Computed values

hcp Re (P6₃/mmc, #194) (-2.4% biaxial strain parallel to (0001)) was studied in DFT-PBE, where its softest optical mode frequency at q = 0 (negative if unstable) equals 108.1 cm⁻¹.
Within GFN1-xTB (tight binding), hcp Ru (P6₃/mmc, #194) (at 3 GPa) is found to have a softest optical mode frequency at q = 0 (negative if unstable) of 162.8 cm⁻¹.
Within DFT (LDA), ordered LiIn₀.₅Ga₀.₅Te₂ (I4̄, #82) is found to have a V/N of 29.7 Å³ per atom.
VO(PO4) (P4/n) was studied in r²SCAN+U, where its magnetization M equals 0.00 μB/atom.
ordered InSe₀.₅S₀.₅ (R3m, #160) was studied in DFT-HSE06, where its calculated minimum direct band gap equals 1.27 eV.
Br₂Ca (C2/c, #15) was studied in DFT-r2SCAN, where its V/N equals 35.5 Å³ per atom. Experiment gives Br2Ca (Pnnm) a volume of 32.74 Å³/atom (diffraction).
Cr₂O₄Si (Fddd, #70) was studied in PBE+U, where its formation energy from the elements equals -2.45 eV per atom.
Within DFT-PBEsol, NaCl-type BaSe (+1% biaxial strain parallel to (001)) is found to have an arithmetic mean of the Voigt and Reuss shear moduli of 22.13 GPa, a Hill-averaged Young's modulus of 55.45 GPa, an energy relative to the unstrained structure of 1.972 meV atom⁻¹, an average in-plane normal stress (+ tensile, − compressive) of 0.962 GPa and a Poisson's ratio (Voigt–Reuss–Hill average) of 0.253.
MgSb2Br2 (R-3m) was studied in r²SCAN+rVV10, where its ρ equals 4.52 g/cm^3, its decomposition energy ΔE_d (compound minus competing phases) equals 58 meV atom⁻¹ and its E_coh equals 3.04 eV per atom.
CuIr₃S₇Si (P6₃, #173) was studied in DFT-r2SCAN, where its ρ equals 7.43 g/cm^3, its decomposition energy ΔE_d (compound minus competing phases) equals 249 meV atom⁻¹, its E_coh equals 4.53 eV per atom and its density of states at the Fermi level equals 0.08 per eV per atom.
Within DFT-r2SCAN, Co₂Li₁₁N₇ (P1, #1) is found to have a ρ of 2.64 g/cm^3, a decomposition energy ΔE_d (compound minus competing phases) of 63 meV atom⁻¹ and an E_coh of 3.37 eV per atom.
SrNi5Si2P (Cmcm) was studied in DFT-r2SCAN, where its ρ equals 6.27 g/cm^3, its E_coh equals 4.85 eV per atom and its density of states at the Fermi level equals 0.41 per eV per atom.
Li₂NaSb (Fm3̄m, #225) (at 5 GPa) was studied in LAK, where its calculated direct gap E_g,dir equals 2.921 eV.
Within PET-OMat-S (machine-learned potential), Al₂RhTa (P4/mmm, #123) is found to have a softest optical mode frequency at q = 0 (negative if unstable) of 82.13 cm⁻¹.
Cr₂O₇Pu (Cmc2₁, #36) was studied in DFT-r2SCAN, where its ρ equals 6.52 g/cm^3.
AlBNiO₄ (Imma, #74) was studied in r²SCAN+U, where its magnetization M equals 0.00 μB/atom.
Rh2CdH2 (I4/mmm) was studied in DFT-r2SCAN, where its magnetization M equals 0.00 μB/atom.
Within r²SCAN+rVV10, AuCrSeTe (R3m, #160) is found to have a hole effective mass in the heaviest direction of 0.55 mₑ, a splitting between the top two valence bands at the VBM of 0.00 eV, a closest approach in energy of the next band to the lowest conduction band in the vicinity of the CBM of 0.69 eV and a smallest energy separation to the next band among states near the valence band maximum of 0.00 eV.
Within DFT-r2SCAN, Si₃Sr₅ (I4/mcm, #140) is found to have a ρ of 3.36 g/cm^3, a decomposition energy ΔE_d (compound minus competing phases) of 2 meV atom⁻¹, an E_coh of 3.35 eV per atom and a density of states at the Fermi level of 0.30 per eV per atom.
Within DFT-PBEsol, Co₂Si₂Y (I4/mmm, #139) is found to have a V/N of 14.2 Å³ per atom.
B2 AgMg ((001) plane strained biaxially by +4.5%, remaining dimensions unchanged) was studied in PBE+D3(BJ), where its average DOS within approximately ±0.2 eV of the Fermi level equals 0.288 states/eV per atom, its average electron speed at the Fermi level equals 12.50 10⁵ m/s, its direction-averaged Drude plasma frequency equals 8.331 eV, its in-plane Drude plasma frequency equals 8.345 eV, its c-axis unscreened plasma energy equals 8.301 eV and its ρ × λ (directional average) equals 9.430 10⁻¹⁶ Ω m².
2H-MoSSe (-1% biaxial strain parallel to (0001)) was studied in rev-vdW-DF2, where its softest optical mode frequency at q = 0 (negative if unstable) equals 29.56 cm⁻¹, its directionally averaged lattice thermal conductivity κ_L at room temperature equals 41.20 W m-1 K-1, its κ_L (⊥ c, 300 K) equals 60.15 W m-1 K-1, its c-axis component of the lattice thermal conductivity tensor at room temperature equals 3.295 W m-1 K-1 and its isotropic average of the lattice thermal conductivity tensor at room temperature in the absence of isotopic disorder equals 46.81 W m-1 K-1.
Bi₂BrTe (R3̄m, #166) was studied in DFT-HSE06, where its calculated minimum direct band gap equals 0.05 eV.
Within DFT-PBE, FeKO₄V (I4̄, #82) is found to have a largest site-resolved magnetic moment of 3.12 Bohr magnetons, a net magnetization of 0.36 T, a magnitude of the spin polarisation P at the Fermi energy of 100 % and an energy of the lowest non-ferromagnetic order relative to the ferromagnetic state of 34 meV per magnetic atom.